First-principles data

| formula | space group | system | functional | result | observed |
|---|---|---|---|---|---|
| beta′-gadolinium molybdate | - | - | r2SCAN+U | volume per atom 17.1 A^3/atom | volume 17.03 Å³/atom (diffraction) |
| Rb2Na2CeO4 | C2/m | - | r2SCAN | energy above the convex hull 0.0 meV per atom; E_coh per atom 4.28 eV atom⁻¹; calculated density 4.14 g/cm^3 | - |
| Sr2CaAg3 | P-3m1 | - | r2SCAN | unscreened Drude plasma frequency ħω_p 5.01 eV; energy of the lowest plasmon mode 7.11 eV; localized surface plasmon resonance quality factor −ε1/ε2 at 633 nm 0.01; solar absorptivity of the opaque material 36 %; VLT (10 nm film) 40 %; width of the energy range where the principal components of Re ε differ in sign 0.00 eV | - |
| In4SbAs3(1 1 0) slab | Pmn2_1, no. 31 | - | r2SCAN | surface energy per unit area 0.46 J/m^2 | - |
| Sr2Pd4CuSb3 | P-4m2 | - | r2SCAN | Sb 5p PDOS per atom integrated over occupied states 3.8; centre of gravity of the occupied Sb 5p states with respect to the Fermi energy -3.22 eV | - |
| La4IrPtAu2 | P2/m, no. 10 | - | r2SCAN | ⟨V_Bader⟩(La) 22.6 Å³; ⟨V_Bader⟩(Ir) 32.7 Å³; ⟨V_Bader⟩(Pt) 33.0 Å³; ⟨V_Bader⟩(Au) 34.9 Å³ | - |
| Na2Co12Si7 | P-6, no. 174 | - | r2SCAN | net magnetic moment μ 0.00 μ_B/atom | - |
| Pd3S | Cmcm, no. 63 | Br_S, site fraction 1/8 | HISS | electronic density of states near the Fermi level (within about 0.4 eV) 0.291 states/eV per atom | - |
| Na3Zn4F12 | Im-3 | - | HSE06 | computed Eg (one spin channel) 6.98 eV | - |
| Ni12ZnB5 | Immm | - | r2SCAN | unscreened Drude plasma frequency ħω_p 2.40 eV; minimum unscreened plasma energy over polarizations 2.12 eV; energy of the lowest plasmon mode 20.15 eV; localized surface plasmon resonance quality factor −ε1/ε2 at 633 nm 0.31; solar absorptivity of the opaque material 36 %; VLT (10 nm film) 21 % | - |
| RbInBiH | P3m1, no. 156 | - | LDA | GH 14.48 GPa; Hill-averaged Young's modulus 36.27 GPa; elastic constant C11 62.81 GPa; elastic constant C12 21.37 GPa; elastic constant C13 14.31 GPa | - |
| CdGa2SnP4 | I-4, no. 82 | - | HSE06+D3 | computed band gap 1.66 eV | - |